First-principles data

## Cs3AuCl2 (space group Immm)
r2SCAN+rVV10 results
bulk modulus B_0: 14 GPa

## Ti3Se2S4 (space group P3m1)
r2SCAN+rVV10 results
bulk modulus B_0: 40 GPa

## Sr4CdCuP2As2 (space group Pm)
DFT-PBEsol results
bulk modulus B_0: 40 GPa

## Zr4TaNbN6 (space group Pm)
DFT-r2SCAN results
bulk modulus B_0: 283 GPa

## SrScIrO6 (space group P312)
DFT-r2SCAN results
bulk modulus B_0: 92 GPa

## HfZrRuIr (space group F-43m)
DFT-r2SCAN results
bulk modulus B_0: 197 GPa

## CoAs (space group P63/mmc)
DFT-r2SCAN results
bulk modulus B_0: 146 GPa
measured: CoAs (MnP-type orthorhombic, Pnma): bulk modulus 123 GPa (high-pressure diffraction)

## HgBeSe2 (space group Pna21)
DFT-r2SCAN results
bulk modulus B_0: 63 GPa

## PtNi2CuCo4 (space group P4mm)
DFT-r2SCAN results
bulk modulus B_0: 208 GPa

## Ba2CuOsO6 (space group I4/mmm)
DFT-r2SCAN results
bulk modulus B_0: 122 GPa

## ordered Ga0.25Al0.75P (space group P3m1)
DFT-r2SCAN results
bulk modulus B_0: 89 GPa

## TaNb6Pt (space group Pm-3)
DFT-r2SCAN results
bulk modulus B_0: 199 GPa

## YMg2Zr5CN7 (space group I4mm)
DFT-r2SCAN results
bulk modulus B_0: 225 GPa

## Pd2CuZn3Al3 (space group P-62m)
DFT-r2SCAN results
bulk modulus B_0: 132 GPa

## Ti3Fe2Co (space group P-3m1)
DFT-r2SCAN results
bulk modulus B_0: 143 GPa

## Eu2Zn2GeSn (space group P-6m2)
DFT-PBEsol results
bulk modulus B_0: 51 GPa

## Ca2Pt3InAl4 (space group P-4m2)
DFT-PBEsol results
bulk modulus B_0: 100 GPa

## FeCoNi2 (space group P4/mmm)
DFT-r2SCAN results
bulk modulus B_0: 210 GPa

## CuCoS4 (space group P2_1/c)
DFT-r2SCAN results
bulk modulus B_0: 99 GPa

## Nb8W (space group I4/mmm)
DFT-r2SCAN results
bulk modulus B_0: 185 GPa

## FeRu2Ir9 (space group P4/mmm)
DFT-r2SCAN results
bulk modulus B_0: 345 GPa

## α-CdSO4 (space group Pmn21)
DFT-r2SCAN results
bulk modulus B_0: 71 GPa

## WBO4 (space group I4_1/a)
r2SCAN+U results
bulk modulus B_0: 358 GPa

## BeAlAsTe (space group Pmn2_1)
r2SCAN+rVV10 results
bulk modulus B_0: 68 GPa

## Fe4CoAs4 (space group I4/m)
DFT-r2SCAN results
bulk modulus B_0: 84 GPa

## Sc6SbSe3 (space group P2_1/m)
DFT-r2SCAN results
bulk modulus B_0: 70 GPa

## SrPd2SiAs (space group I4mm)
DFT-r2SCAN results
bulk modulus B_0: 100 GPa

## RbSr2BiO5 (space group P2_1/c)
r2SCAN+rVV10 results
bulk modulus B_0: 50 GPa

## La3RhSi2 (space group Pnma)
DFT-r2SCAN results
bulk modulus B_0: 60 GPa

## Cr2RhWO8 (space group Cmmm)
r2SCAN+U results
bulk modulus B_0: 236 GPa

## Rh2FeSi (space group I4/mmm)
DFT-r2SCAN results
bulk modulus B_0: 239 GPa

## RbCuO (space group I4/mmm)
r2SCAN+rVV10 results
bulk modulus B_0: 33 GPa